DFT results

r2SCAN predicts that 1T-RhTe2 in P-3m1 has a resistivity rise at 300 K of 0.35 % per K, a resistivity at 77 K of 7.6 μΩ cm, a resistivity of 8nm wire along best of three axes at 300 K of 46 μΩ cm, a current weighted mean free path at 300 K of 4.2 nm, a Drude lifetime at 300 K of 5.2 fs and an electronic thermal conductivity by Wiedemann Franz at 300 K of 20 W/(m K). r2SCAN gives Sc3C4(001) surface in I4/m a surface energy of 1.78 J/m2. rMS-RPBEl gives V2InC in P63/mmc a calculated band gap of 0.00 eV. r2SCAN gives VZn15 in P-6m2 a states at the Fermi level of 0.26 per eV per atom. r2SCAN+rVV10 gives La3AsPO in P21/m a shear modulus of 36.9 GPa, a Young's modulus of 92.3 GPa, a Poisson ratio of 0.25, a density of 5.49 g/cm³, a hydrostatic bulk modulus of 61.1 GPa and a universal anisotropy index of 0.63. r2SCAN predicts that Hf2Ni2AlBi in I-42d (remark: signs depend on the cell's orientation) has a piezoelectric strain coefficient (d14) of -1.0 pC/N and a piezoelectric strain coefficient (d36) of -0.1 pC/N. r2SCAN gives PdAl7W12O48 in P1 (remark: the magnetic order is undecided) a largest atomic moment of 0.57 μB, a magnetisation of 0.01 T and a lead of parallel spins over the best other order of 0.0 meV per magnetic atom. r2SCAN+U predicts that ZnMoF5 in P21/c has a nearest neighbours (Zn–F) of 1.91 Å and a nearest neighbours (Mo–F) of 2.03 Å. EAM (force field) gives PtNi in R-3m a volume of 12.7 Å³/atom. QSGW predicts that Pb2HfTiO6 in Fm-3m (remark: doubtful: the step to a band edge, which was taken from another method's bands, may not hold here) has a calculated band gap of 4.04 eV. r2SCAN predicts that rhombohedral Ca3SiO5 in R3m has a largest longitudinal e of 0.33 C/m², a largest longitudinal d of 1.3 pC/N, a largest shear d of 1.9 pC/N, a size of hydrostatic d of 3.2 pC/N, a largest longitudinal g of 8.8 mV m/N and a largest thickness coupling k2 of 0.4 %. r2SCAN+rVV10 with HSE06 band edges gives R-3m Bi4Se3(0001) on R-3m CaCN2(01-12) (remark: this method failed a lab check: a barrier's change between two metals on one substrate) an electron barrier of 4.21 eV and a hole barrier of 0.64 eV. HSEsol+SOC predicts that Mg2HfZrPt4 in P4/mmm has a calculated band gap of 0.00 eV. HSE06+SOC gives the Al0.5625Ga0.4375As0.375Sb0.625–AlAsSb (Sb fraction 0.3125) heterointerface, coherently strained to (001)-oriented InP an electron barrier from the first layer into the second of -0.282 eV, a hole barrier from the first layer into the second of 0.436 eV, a calculated first layer's gap of 1.369 eV and a calculated second layer's gap of 1.523 eV. r2SCAN+rVV10 predicts that WO2Cl2 in Pmc21 has a mean Bader charge (W) of 2.94 e, a mean Bader charge (O) of -1.02 e and a mean Bader charge (Cl) of -0.45 e. AMSET (on r2SCAN's bands) gives Ba4Ge2Te5Se3 in P1 a mobility of electrons in the photodiode of 14.1 cm²/(V s) and a mobility of holes in the photodiode of 19.8 cm²/(V s). r2SCAN predicts that the 3d core orbital of tellurium in rocksalt SnTe in Fm-3m (reference: NiTe2, in space group 164) has a binding energy from the Fermi level of 573.25 eV, a binding energy shift of 0.63 eV, an initial state part of the shift of -0.05 eV and a screening part of the shift of 0.68 eV. r2SCAN+rVV10 gives KPbTbCl6 in P-31c an energy of formation of -2.19 eV/atom. derived from AMSET without the carriers' screening of phonons (r2SCAN's bands fitted to HSE06's, with spin-orbit coupling), and from the phonons' Boltzmann equation (r2SCAN) predicts that MgCd2ZnSb4 in Pc (temperature: 300) has a peak figure of merit with holes at 600 K for the lattice scaled from 300 K of 0.79. r2SCAN predicts that BaCa2Ag2Sn2 in R-3m has a states at the Fermi level per eV per atom of its element (Ba 5d) of 0.15, a states at the Fermi level per eV per atom of its element (Ca 3d) of 0.13, a states at the Fermi level per eV per atom of its element (Ag 4d) of 0.013, a states at the Fermi level per eV per atom of its element (Sn 5s) of 0.001 and a states at the Fermi level per eV per atom of its element (Sn 5p) of 0.093. r2SCAN gives AgGaAl2 in P4/mmm a volume of 16.6 Å³/atom. r2SCAN with HSE06 band edges gives a Ge-site vacancy in Ca3Ge2As4 in P21/c (site 4e at 0.21 0.63 0.03) (remark: further charges may be stable) a unpaired electrons (charge +2) of 0.00, a unpaired electrons (charge 0) of 0.00, a unpaired electrons (charge -3) of 1 and a unpaired electrons (charge -4) of 0.00. r2SCAN with HSE06 band edges gives the CaGe2/c-BN(110) interface (remark: this method failed its lab check) an electron barrier of 2.03 eV and a hole barrier of 3.75 eV. r2SCAN predicts that interstitial H complexed with Cl at the Te position in zincblende CdTe has a transition level above valence band (+2/0) of 0.28 eV. r2SCAN predicts that Ca4Pt in I41/amd has a mean interband ε2 from 800 to 2500 nm of 31. When RbBS3 (P21/c) is measured, the volume is 23.33 Å³/atom (diffraction). r2SCAN predicts that RbBS3 in P21/c has a volume of 23.9 Å³/atom. Experimentally, K2Mg(CO3)2 (R-3m) has a bulk modulus of 57 GPa (single crystal, synchrotron single-crystal XRD in a diamond-anvil cell). r2SCAN predicts that K2Mg(CO3)2 in R-3m has a bulk modulus of 64 GPa. CCSD(T) embedded in RPA+ predicts that C migration by the interstitial mechanism in Al2O3 (θ-phase, charge -2) (remark: this method missed its lab check) has a migration barrier (along [0 1 0]) of 1.28 eV. r2SCAN+U predicts that Sr2FePdO6 in R-3 has a bulk modulus of 156 GPa. r2SCAN+rVV10 gives Ba6Bi2AsP in P21/c a shear modulus of 11.7 GPa, a Young's modulus of 30.8 GPa, a Poisson ratio of 0.32, a density of 5.10 g/cm³, a hydrostatic bulk modulus of 27.5 GPa and a universal anisotropy index of 0.43. r2SCAN+rVV10 gives I4/mmm TiAl3(101) on Fd-3m ZnAl2S4(111) a shortest distance across of 2.28 Å and an interface dipole of 1.00 eV. the bands' velocities (r2SCAN, with PBEsol's spin-orbit correction) predicts that TaW2C2 in R-3m has a plasma energy in r2SCAN, with any correction for spin-orbit coupling of 5.70 eV.